When rutile RuO2 is calculated with GFN1-xTB (tight binding), the volume is 10.6 Å^3/atom. Experiment gives RuO2 (P42/mnm) a volume of 10.46 Å³/atom (diffraction).

We ran AMSET (r²SCAN's bands fitted to HSE06's, with spin-orbit coupling) on ZnBe4Se5 (zinc beryllium selenide) in Imm2, no. 44 (temperature: 300, bands: hse06, carriers: holes, doping: 19) and found that its AMSET thermopower at 300 K for 10¹⁹ cm⁻³ hole doping is 262 μV/K, its AMSET-calculated p-type power factor maximized over carrier concentration at 300 K is 10.6 μW/(cm K²) and its dimensionless figure of merit at 300 K, optimized over hole concentration, for an assumed phonon thermal conductivity is 0.23.

When intermetallic ScAg2Al in Fm-3m, no. 225 is calculated with DFT (LDA), the DOS within ~0.2 eV of EF is 0.396 states/eV per atom and the average electron speed at the Fermi level is 5.916 10⁵ m/s.

When AcGeTe6 in Cm, no. 8 (wavelength: 633, thickness: 10) is calculated with r²SCAN+D4, the smallest principal plasma frequency ħω_p is 0.70 eV, the R at 633 nm is 53 %, the plasmonic FOM (−Re ε/Im ε) at 633 nm is 0.55, the lightness L* is 74, the a* (CIE 1976 L*a*b*) is 6 and the CIE b* is 4.

When perovskite KZnF3 in Pm-3m, no. 221 is calculated with PET-OMAD-S (machine-learned potential), the volume is 13.3 Å^3/atom. In experiments on it, the volume is 13.29 Å³/atom (diffraction).

We ran DFT-r2SCAN on BaZr2P3 (barium zirconium phosphide) in P-3m1, no. 164 and found that its net magnetization is 0.00 μ_B/atom.

We ran DFT-PBEsol on SiGe in P-3m1, no. 164 (remark: without LO-TO splitting) and found that its highest-frequency Γ mode without LO–TO splitting is 479 cm-1. In the lab, Si0.5Ge0.5 (diamond-type random alloy, Fd-3m) shows a highest zone-centre phonon of 490 cm⁻¹ (film, 300 K, Raman scattering).

We ran DFT-PBE on rock-salt TiN in Fm-3m (at 2.5 GPa) and found that its volume is 9.5 Å^3/atom. Measurements on TiN (Fm-3m) at ambient pressure find a volume of 9.49 Å³/atom (diffraction).

We ran DFT-PBEsol on a sheet of TaSe2 and found that its theoretical HOMO-LUMO energy gap ΔEHL is 0.000 eV.

When a two-dimensional crystal of SnBiSbTe4 in R3m, no. 160 (1 layer) is calculated with DFT (LDA), the cleaving energy is 0.30 J m-2.

We ran DFT-r2SCAN on intermetallic Ti3Re4Ni2 in I4/mmm, no. 139 and found that its theoretical VBM–CBM gap is 0.00 eV.

When a two-dimensional crystal of BiSbSeTe2 in Pm, no. 6 (2 layers) is calculated with PET-OMat-S+D3(BJ) (machine-learned potential), the cleaving energy is 0.38 J m-2.

We ran DFT-PBEsol on zincblende ZnS in F-43m, no. 216 (-1.5% uniaxial strain along [001]) and found that its minimum optical phonon frequency ω_min at the Γ point (imaginary modes negative) is 280.3 cm-1, its average lattice thermal conductivity at 300 K is 42.17 W/mK, its 300 K lattice thermal conductivity (LTC) transverse to the c axis is 42.57 W/mK, its phonon thermal conductivity along the c-axis at 300 K is 41.36 W/mK and its average lattice thermal conductivity of the isotopically pure crystal at 300 K is 48.95 W/mK. As measured, unstrained ZnS (F-43m) has a thermal conductivity of 27 W/(m K) (m-ZnS grade) and a thermal conductivity of 27 W/(m K) (300 K). As measured, unstrained ZnS (zincblende, F-43m) has a thermal conductivity of 26.4 W/(m K) (273 K, mineral).

We ran DFT-r2SCAN on Tl2SrS2 (thallium strontium sulfide) in R-3m, no. 166 and found that its electron effective mass is 1.01 m0.

When Li7Zn5Sc3S13 (lithium zinc scandium sulfide) in P3m1, no. 156 is calculated with DFT-r2SCAN, the formation energy per atom is -1.50 eV/atom.

When a two-dimensional crystal of NiBr2 (nickel bromide) in R-3m, no. 166 (1 layer) is calculated with r²SCAN+rVV10, the cleaving energy is 0.23 J m-2.